DFT results

Q: What does DFT (PBEsol) give for WC-type niobium nitride?
A: The lattice parameter a is 2.934 Å, the length of lattice vector c is 2.855 Å, the ρ_calc is 8.342 g/cm^3 and the avg. NN distance r_NN is 2.215 Å.
Experimentally, NbN (P-6m2) has a = 2.94, c = 2.79 Å (diffraction). Experimentally, NbN (NaCl type, Fm-3m) has a density of 8.4 g/cm³.

Q: What does DFT (PBEsol) give for 2H-silver?
A: The lattice parameter a is 2.872 Å, the length of lattice vector c is 4.682 Å, the ρ_calc is 10.72 g/cm^3, the avg. NN distance r_NN is 2.868 Å, the minimum first-shell coordination distance d_min of Ag is 2.868 Å and the longest Ag–neighbour distance in the first coordination sphere is 2.872 Å.
In experiments on it, a = 2.93, c = 4.79 Å (diffraction). In experiments on Ag (Fm-3m), the density is 10524 kg/m³ (298 K, 99.9% Ag).

Task: estimate the DFT (PBEsol) result for indium (No. 139) (at 2 GPa) (remark: doubtful: the k-mesh, or the interpolation on it, may be too coarse).
Answer: lattice parameter a 3.172 Å, length of lattice vector c 4.884 Å, avg. NN distance r_NN 3.172 Å, minimum first-shell coordination distance d_min of In 3.172 Å and longest In–neighbour distance in the first coordination sphere 3.316 Å
In experiments on In (tetragonal, I4/mmm) at ambient pressure, a = 3.25, c = 4.95 Å (298 K).

Q: What does DFT (PBEsol) give for YGaN2 (No. 115) (-1% biaxial strain in the (001) plane)?
A: The lattice parameter a is 3.424 Å, the length of lattice vector c is 4.897 Å, the ρ_calc is 5.399 g/cm^3, the avg. NN distance r_NN is 2.059 Å, the minimum first-shell coordination distance d_min of Ga is 2.009 Å and the longest Ga–neighbour distance in the first coordination sphere is 2.009 Å.

Q: What does r2SCAN meta-GGA give for ferroselite (iron diselenide)?
A: The lattice parameter a is 4.782 Å, the b is 5.759 Å, the length of lattice vector c is 3.583 Å, the ρ_calc is 7.195 g/cm^3, the avg. NN distance r_NN is 2.361 Å and the shortest interatomic distance is 2.361 Å.
As measured, it has a = 4.783, b = 5.777, c = 3.579 Å (50 K, diffraction, on the paper's own axes) and a density of 7.134 g/cm³ (300 K).

Task: estimate the PBE+D3(BJ) result for Bi2InSbTe6 (No. 160).
Answer: lattice parameter a 4.327 Å, length of lattice vector c 59.51 Å, ρ_calc 7.334 g/cm^3, avg. NN distance r_NN 3.041 Å, minimum first-shell coordination distance d_min of Te 2.915 Å and longest Te–neighbour distance in the first coordination sphere 3.242 Å

Task: estimate the DFT (PBEsol) result for Y2C (R-3m) (at 1.5 GPa).
Answer: lattice parameter a 3.541 Å, length of lattice vector c 18.06 Å, ρ_calc 4.822 g/cm^3, avg. NN distance r_NN 2.442 Å, minimum first-shell coordination distance d_min of C 2.442 Å and longest C–neighbour distance in the first coordination sphere 2.442 Å
When Y2C (R-3m) at ambient pressure is measured, a = 3.616, c = 17.965 Å.

Q: What does DFT (PBEsol) give for L12 ZrIr3 (Pm-3m)?
A: The lattice parameter a is 3.935 Å, the ρ_calc is 18.20 g/cm^3 and the avg. NN distance r_NN is 2.783 Å.
When it is measured, a = 3.943 Å (Cu3Au type).

Task: estimate the r2SCAN meta-GGA result for B2NP (No. 115) (+4.5% uniaxial strain along [001]).
Answer: lattice parameter a 2.880 Å, length of lattice vector c 4.322 Å, ρ_calc 3.085 g/cm^3, avg. NN distance r_NN 1.753 Å, minimum first-shell coordination distance d_min of P 1.912 Å and longest P–neighbour distance in the first coordination sphere 1.912 Å

Task: estimate the DFT (PBE) result for In2Ga3AlN6 (Cm) (-1.2% biaxial strain in the (100) plane).
Answer: lattice parameter a 12.39 Å, b 3.269 Å, length of lattice vector c 7.771 Å, ρ_calc 5.997 g/cm^3, avg. NN distance r_NN 1.971 Å and minimum first-shell coordination distance d_min of N 1.911 Å

Q: What does DFT (PBEsol) give for Nowotny–Juza lithium zinc nitride (-1.5% biaxial strain in the (111) plane)?
A: The lattice parameter a is 4.828 Å, the ρ_calc is 5.098 g/cm^3, the avg. NN distance r_NN is 2.078 Å, the minimum first-shell coordination distance d_min of Zn is 2.081 Å, the longest Zn–neighbour distance in the first coordination sphere is 2.119 Å and the lattice strain perpendicular to the (111) planes is 1.033 %.
Measurements on unstrained LiZnN (antifluorite type, F-43m) find a density of 4.61 g/cm³. Measurements on unstrained LiZnN (fluorite type, F-43m) find a = 4.877 Å.

Q: What does DFT (PBEsol) give for PbCdSe2 (No. 166)?
A: The lattice parameter a is 4.157 Å, the length of lattice vector c is 20.26 Å, the ρ_calc is 7.849 g/cm^3 and the avg. NN distance r_NN is 2.888 Å.